DFT results

r2SCAN + SOC run on pyrite-type RuS2 [Pa-3] (remark: The undoped crystal's own electrons and holes change the coefficient by 10 μV/K or more up to 10¹⁸ per cm³ at 600 K and up to 10¹⁹ at 900 K, and the second set's often at heavier doping and lower temperature too. Those values, of which some even have their sign reversed, hang on the gap, and on giving electrons and holes the same relaxation time. r2SCAN usually makes a gap too narrow. HSE06 gives these bands a gap of 1.72 eV) finished: Seebeck coefficient α at 600 K without doping = -540 uV/K, Seebeck coefficient α at 900 K without doping = -360 uV/K
DFT-r2SCAN run on TaAs2 [C2/m] finished: imaginary part of the dielectric constant due to interband transitions at 0.5 eV = 17, imaginary part of the dielectric constant due to interband transitions at 0.75 eV = 15, imaginary part of the dielectric constant due to interband transitions at 1 eV = 15, imaginary part of the dielectric constant due to interband transitions at 1.25 eV = 13, imaginary part of the dielectric constant due to interband transitions at 1.5 eV = 13, imaginary part of the dielectric constant due to interband transitions at 2 eV = 15
DFT-r2SCAN run on MgF2 [Imma] finished: Vzz(Mg) = -0.74 ×10²¹ V/m², η of the EFG at Mg = 0.25, modulus of the magnesium nuclear quadrupole coupling e²Qq/h = 3.56 MHz, highest Mg NQR frequency = 1.05 MHz; vs experimental value: MgF2 (P42/mnm): field gradient asymmetry 0.32 (for Mg, at the Mg site, by nuclear magnetic resonance, on a powder), quadrupole coupling 3.51 MHz (for Mg, for ²⁵Mg, by nuclear magnetic resonance, on a powder)
DFT-r2SCAN run on SrMg3Cu2 [P6/mmm] finished: Fermi-level DOS projected onto Sr 4d orbitals (per eV per Sr atom) = 0.77, Fermi-level DOS projected onto Cu 3d orbitals (per eV per Cu atom) = 0.054
r2SCAN+rVV10 run on Sr4AsSe2I [P2/m] finished: dNN(Sr–Se) = 3.05 Å, dNN(Sr–As) = 3.10 Å, dNN(Sr–I) = 3.29 Å
DFT-HSE06 run on Rb3VSe4 [I-43m] finished: atomic volume = 35.8 Å³ per atom
r2SCAN+U run on CaMn2Cm2Ti2O12 [P1] finished: dNN(Ti–O) = 1.85 Å, dNN(Mn–O) = 1.88 Å, dNN(Ca–O) = 2.34 Å, closest curium–oxygen separation = 2.34 Å
DFT-r2SCAN run on Li4Ta3NbO12 [R3] finished: mean phonon frequency ⟨ω⟩ for Li atoms = 335 1/cm, mean phonon frequency ⟨ω⟩ for Ta atoms = 177 1/cm, mean phonon frequency ⟨ω⟩ for Nb atoms = 252 1/cm, mean phonon frequency ⟨ω⟩ for O atoms = 446 1/cm
DFT-r2SCAN run on thomsenolite (NaCaAlF6·H2O) finished: single-crystal elastic constant C11 = 110 GPa, single-crystal elastic constant C12 = 47.7 GPa, single-crystal elastic constant C13 = 47.7 GPa, single-crystal elastic constant C22 = 113 GPa, single-crystal elastic constant C23 = 52.9 GPa, single-crystal elastic constant C33 = 122 GPa
r2SCAN+rVV10 run on Hg2GeSe [Pmn2_1] finished: DOS at the Fermi level (SOC included) = 0.16 per eV per atom
r2SCAN+U run on CuO [C2/c] finished: maximum local magnetic moment = 0.64 Bohr magnetons, spontaneous magnetization = 0.00 T, energy of the lowest non-ferromagnetic order relative to the ferromagnetic state = -62 meV per magnetic atom; vs experimental value: CuO (phase not stated): ordered moment 0.68 μB (for Cu, very low temperature)
DFT-r2SCAN run on Sr2CuAu4Si3 [P-4m2] finished: ωp = 4.59 eV, RMS Fermi velocity = 6.89 ×10⁵ m/s, ρ0 × λ = 17.0 ×10⁻¹⁶ Ω m², minimum plasma frequency = 3.35 eV, maximum plasma frequency = 5.10 eV, ρ × λ (best axis) = 13.7 ×10⁻¹⁶ Ω m²
DFT-r2SCAN run on Ba3Ga2Al3 [Cmcm] finished: unscreened plasma energy of the conduction electrons = 2.47 eV, smallest principal value of unscreened ħω_p = 1.62 eV, ħω of the lowest plasmon = 10.35 eV, solar absorptance of an opaque sample = 51 %, visible light transmission (VLT) through a 10 nm film = 26 %, bandwidth of hyperbolic dispersion = 0.00 eV
HSE06 + SOC run on interface of GaAs1−xSbx (x = 0.8125) with InAs1−xSbx (x = 0.0625), coherently strained to (001)-oriented InAs finished: ΔEc (InAs0.9375Sb0.0625 relative to GaAs0.1875Sb0.8125) = -0.648 eV, ΔEv (GaAs0.1875Sb0.8125 relative to InAs0.9375Sb0.0625) = 0.438 eV, calculated energy gap of GaAs0.1875Sb0.8125 = 0.422 eV, calculated energy gap of InAs0.9375Sb0.0625 = 0.212 eV
DFT-r2SCAN run on BaGaSi [P-6m2] finished: (ρλ)_max (worst transport axis) = 51.9 ×10⁻¹⁶ Ω m²
DFT-r2SCAN run on 6H perovskite NaBa3Os2O9 finished: unscreened plasma energy of the conduction electrons = 0.55 eV, smallest principal value of unscreened ħω_p = 0.46 eV, ħω of the lowest plasmon = 0.45 eV, transparency window width above the plasmon energy = 0.74 eV, solar absorptance of an opaque sample = 78 %, visible light transmission (VLT) through a 10 nm film = 62 %
DFT-HSE06 run on 4H-SiC [P6_3mc], substitutional Ga impurity at the Si site (GaSi) (remark: shallow levels aren't counted) finished: most positive stable net charge = 0 e, most negative thermodynamically stable charge state = -1 e
MS-B86bl run on Au5AgSb [P4/mmm], neutral Au on the Ag site (AuAg), 28-atom cell finished: D(E) averaged from about 0.4 eV below to about 0.4 eV above EF = 0.366 states/eV per atom
DFT-HSE06 run on ZnxMg1−xGeO3 (x = 0.75) [R-3], configurationally random alloy finished: calculated band-gap energy (incl. SOC) = 4.70 eV, calculated smallest direct band-gap energy Eg,dir = 4.96 eV, calculated bowing constant of the band gap = 0.54 eV
DFT-r2SCAN run on Mg2GeSiP4 [I-4], on the lattice of Mg2SnSiP4 finished: calculated smallest valence-to-conduction band gap at the same k-point = 1.999 eV
optB88-vdW run on Mo3S2SeTe3 [Cm], at 6 GPa finished: calculated smallest valence-to-conduction band gap at the same k-point = 0.967 eV
DFT-r2SCAN run on CaRh2In2 [P4/mbm] finished: colour parameter L* = 74, a* coordinate in CIELAB color space = 1, CIELAB yellow-blue coordinate b* = 5, metric chroma C*ab = 5
DFT-r2SCAN run on KNaMnO2 [Cccm] finished: Néel transition temperature = 244 K, mean-field ordering temperature = 755 K, paramagnetic Curie temperature θp = -752 K, magnon bandwidth = 77 meV, speed of the fastest magnons = 27 km s⁻¹
DFT-PBEsol run on MnGeN2 [P63/mmc], on the lattice of CoGeN2 finished: lowest optical-branch frequency at the BZ center (negative for an imaginary mode) = 48.36 1/cm